Computed values

Q: What does r2SCAN+rVV10 give for Br3 Ge1 Li1 (No. 148)?
A: The static dielectric constant κ is 21.

Task: estimate the PBE result for wurtzite BP.
Answer: static dielectric constant κ 9
In experiments on BP (F-43m), the static permittivity is 11.

Q: What does r²SCAN give for Cu6SnWSe8 (F-43m)?
A: The static dielectric constant κ is 11.

Task: estimate the r²SCAN result for F6 Lu1 Rb3 (No. 15).
Answer: static dielectric constant κ 12

Q: What does PBEsol give for B6N5P (R3) (-3.6% biaxial strain in the (0001) plane)?
A: The static dielectric constant κ is 8.

Q: What does PBEsol give for alpha-quartz BeF2 (+0.75% biaxial strain in the (0001) plane)?
A: The static dielectric constant κ is 3.

Task: estimate the r²SCAN result for Au1 Hf1 Te3 Tl1 (No. 11).
Answer: static dielectric constant κ 27

Q: What does PBEsol give for corundum-type In2O3 (R-3c) (remark: doubtful)?
A: The static dielectric constant κ is 13.

Task: estimate the r2SCAN+rVV10 result for Y2O2(CN2) (P-3m1).
Answer: static dielectric constant κ 11

Task: estimate the r²SCAN result for ordered Mg0.2Zn0.8O (No. 12) (-1% biaxial strain in the (001) plane).
Answer: static dielectric constant κ 20

Q: What does PBEsol give for ZrTiO4 (Pnc2)?
A: The static dielectric constant κ is 41.
When ZrTiO4 (Pbcn) is measured, the static permittivity is 39 (ceramic).

Q: What does r²SCAN give for NaLi(NO3)2 (P21/c)?
A: The static dielectric constant κ is 7.

Q: What does PBEsol give for ordered RbI0.25Cl0.75 (No. 221)?
A: The static dielectric constant κ is 7.

Task: estimate the PBEsol result for MgSc2GeO6 (P21/c) (at 15 GPa).
Answer: static dielectric constant κ 17

Q: What does PBEsol give for Al5 As6 In1 (No. 25) (remark: doubtful)?
A: The static dielectric constant κ is 12.

Q: What does r²SCAN give for Al2 Ga1 P3 (No. 156)?
A: The static dielectric constant κ is 10.

Task: estimate the r²SCAN result for Re2 Se4 W1 (No. 2).
Answer: static dielectric constant κ 12

Q: What does PBEsol give for Al1 In1 N3 Sc1 (No. 156)?
A: The static dielectric constant κ is 34.

Q: What does PBEsol give for Fe1 P1 V1 (No. 216) (remark: doubtful)?
A: The static dielectric constant κ is 49.

Q: What does r²SCAN give for Sm2Ti2O7 (P21)?
A: The static dielectric constant κ is 32.

Q: What does PBEsol give for CaF2 (Fm-3m)?
A: The static dielectric constant κ is 8.
Experiment gives it a static permittivity of 6.8 (fluorite).

Q: What does r²SCAN give for KBaIrH6 (F-43m)?
A: The static dielectric constant κ is 7.

Task: estimate the PBEsol result for Ge1 Pt2 Si1 Ti2 (No. 115) (remark: doubtful).
Answer: static dielectric constant κ 23

Q: What does r²SCAN give for ferroelectric NaNO2?
A: The static dielectric constant κ is 4.
Experiment gives it a static permittivity of 8 (single crystal, 300 K, largest value).

Task: estimate the r²SCAN result for Cs1 O12 Te2 V3 (No. 173).
Answer: static dielectric constant κ 13

Task: estimate the r2SCAN+rVV10 result for Li1 P1 Zn1 (No. 216).
Answer: static dielectric constant κ 14
Experimentally, it has a static permittivity of 9.6 (zincblende).

Task: estimate the r2SCAN+rVV10 result for Be2 F6 Na1 Rb1 (No. 1).
Answer: static dielectric constant κ 5

Task: estimate the r²SCAN result for Ca1 F27 Lu6 Rb7 (No. 71).
Answer: static dielectric constant κ 7

Task: estimate the PBEsol result for Ca2 N3 V1 (No. 15) (+2.25% biaxial strain in the (001) plane).
Answer: static dielectric constant κ 19

Q: What does PBEsol give for Br1 Li1 O3 (No. 160)?
A: The static dielectric constant κ is 5.

Task: estimate the PBEsol result for Al1 Ga1 Se3 (No. 9).
Answer: static dielectric constant κ 11

Task: estimate the r²SCAN result for F1 H1 Li2 (No. 156).
Answer: static dielectric constant κ 5